{"formula": "alpha-gallium phosphate", "xc": "evGW0", "calculated band-gap energy [eV]": 8.71, "experiment": "band gap = 7.1 eV"}
{"formula": "A15 trimolybdenum silicide", "case": "-1.5% biaxial strain in the (001) plane", "xc": "PET-OMAD-S (machine-learned potential)", "cell volume per atom [Å3/atom]": 14.0, "experiment": "unstrained Mo3Si (Pm-3n): volume = 14.64 Å³/atom (diffraction)"}